1. delafossite copper scandium oxide [R-3m, #166]: PET-OMAD-S (machine-learned potential) (remark: without LO-TO splitting) ω_max(Γ) 687 cm⁻¹
2. BaRe2O8 (barium perrhenate) [I-4m2, #119]: r²SCAN (remark: without LO-TO splitting) ω_max(Γ) 1026 cm⁻¹
3. RuMo [R-3m], on the lattice of RuRh: r²SCAN (remark: without LO-TO splitting) ω_max(Γ) 201 cm⁻¹
4. cesium copper scandium bromide Cs2CuScBr6 [Fm-3m, #225]: r²SCAN (remark: without LO-TO splitting) ω_max(Γ) 220 cm⁻¹
5. zinc blende silicon carbide, external pressure of 6 GPa: GGA-PBEsol (remark: without LO-TO splitting) ω_max(Γ) 809 cm⁻¹; vs experiment: SiC (3C (zinc blende), F-43m) at ambient pressure: highest zone-centre phonon = 797.5 cm⁻¹ (292 K, FTIR reflectance)
6. Ta3Ni intermetallic [Pm-3m, #221]: EAM (force field) (remark: without LO-TO splitting) ω_max(Γ) 204 cm⁻¹
7. AlIn2N2P [I-4m2, #119]: SevenNet-0 (machine-learned potential) (remark: doubtful: it relaxed to a cell whose proportions differ from the given one's by over 8%; without LO-TO splitting) ω_max(Γ) 559 cm⁻¹
8. alpha-tantalum hemicarbide [P-3m1, #164]: r²SCAN (remark: without LO-TO splitting) ω_max(Γ) 654 cm⁻¹
9. L12 trinickel silicide: GGA-PBEsol (remark: without LO-TO splitting) ω_max(Γ) 337 cm⁻¹
10. Pb2SnF6 [P2/c]: r2SCAN+rVV10 (remark: without LO-TO splitting) ω_max(Γ) 440 cm⁻¹
11. Ga2PSb [P3m1]: GGA-PBEsol (remark: without LO-TO splitting) ω_max(Γ) 340 cm⁻¹
12. As4S3Te3 [Pc, #7]: r2SCAN+rVV10 (remark: without LO-TO splitting) ω_max(Γ) 367 cm⁻¹
13. rock salt hafnium nitride [Fm-3m, #225]: GGA-PBEsol (remark: without LO-TO splitting) ω_max(Γ) 511 cm⁻¹
14. LuAu2 intermetallic [I4/mmm, #139]: GGA-PBEsol (remark: without LO-TO splitting) ω_max(Γ) 135 cm⁻¹
15. TiRhAl2 intermetallic [P3m1, #156]: r²SCAN (remark: without LO-TO splitting) ω_max(Γ) 351 cm⁻¹
16. titanium molybdenum vanadium carbide TiMoVC2 [R3m, #160]: GGA-PBEsol (remark: without LO-TO splitting) ω_max(Γ) 690 cm⁻¹
17. WIr2Cu intermetallic [P4/mmm, #123]: GGA-PBEsol (remark: without LO-TO splitting) ω_max(Γ) 236 cm⁻¹
18. alpha-diplatinum silicide, external pressure of 6 GPa: SevenNet-l3i5 (machine-learned potential) (remark: doubtful: this method may have relaxed the cell to another structure than the given one; without LO-TO splitting) ω_max(Γ) 302 cm⁻¹
19. TlAcTe2 [P63/mmc]: r2SCAN+rVV10 (remark: without LO-TO splitting) ω_max(Γ) 139 cm⁻¹
20. Ca3F2O12Ta4 [R-3m, #166]: HSE (remark: without LO-TO splitting) ω_max(Γ) 923 cm⁻¹
21. hcp Re [P63/mmc], +2.4% biaxial strain in the (0001) plane: PET-MAD-S 1.6 (machine-learned potential) (remark: without LO-TO splitting) ω_max(Γ) 117 cm⁻¹
22. NbMo5Pt2 intermetallic [P-4m2, #115]: GGA-PBEsol (remark: without LO-TO splitting) ω_max(Γ) 308 cm⁻¹
23. Ni2P3S [P-1]: r²SCAN (remark: without LO-TO splitting) ω_max(Γ) 487 cm⁻¹
24. lithium thallium chloride Li3TlCl6 [P-31c, #163]: r2SCAN+rVV10 (remark: without LO-TO splitting) ω_max(Γ) 308 cm⁻¹